Simulation summary

| Formula | Symmetry | Case | Method | Cell volume per atom [Å^3/atom] | observed |
|---|---|---|---|---|---|
| Mn2F5 | P-1 | - | r2SCAN+U | 13 | - |
| zircon-type ZrSiO4 | - | at 5 GPa | GGA-PBE | 11 | ZrSiO4 (I41/amd) at ambient pressure: volume 10.91 Å³/atom (diffraction) |
| RbZn4Sb3 | P4/mmm | - | r2SCAN+rVV10 | 26 | - |
| HoCuSi | P6_3/mmc | - | GGA-PBE | 18 | volume 18.17 Å³/atom (diffraction) |
| delafossite AgInO2 | R-3m | - | WC | 15 | volume 14.63 Å³/atom (diffraction) |
| EuNbO4 | I4_1/amd | - | r²SCAN | 15 | - |
| BaPbF4 | P4/nmm | - | r2SCAN+rVV10 | 17 | - |
| Cs3GaCl6 | C222_1 | - | r2SCAN+rVV10 | 32 | - |
| K3SrAg | Cmcm | - | r2SCAN+rVV10 | 56 | - |
| Ca2PbI6 | R-3 | - | r2SCAN+rVV10 | 41 | - |
| CuBe2AlSe4 | Cmc2_1 | - | HSE06 | 19 | - |
| Sn3BrF5 | P2_1/c | - | r²SCAN | 20 | volume 19.28 Å³/atom (diffraction) |